Se5S in C2 by r2SCAN+rVV10 -> volume 26.5 Å³/atom
Hg6Se5Te in P-3m1 by PET-MAD-S 1.6 (machine-learned potential) -> volume 24.6 Å³/atom
MoV2O8 in P1, Cm atomic arrangement by MACE-MPA-0 (machine-learned potential) -> volume 13.7 Å³/atom; vs lab value: MoV2O8 (Cmm2): volume = 13.18 Å³/atom (diffraction)
AmMo2Si2C in P4/mmm by DFT (r2SCAN) -> volume 15.8 Å³/atom
Na3Ti2VTe6 in C2/m by r2SCAN+rVV10 -> volume 26.3 Å³/atom
ordered In0.6Al0.4P0.6As0.4 in R3m, pressure: 1.5 GPa by GFN1-xTB (tight binding) -> volume 23.9 Å³/atom
Zn3S2Te in Imm2 by PET-OMAD-S (machine-learned potential) -> volume 21.8 Å³/atom
Pb2SeS in R-3m, 1 + 1 superlattice by WC -> volume 27.5 Å³/atom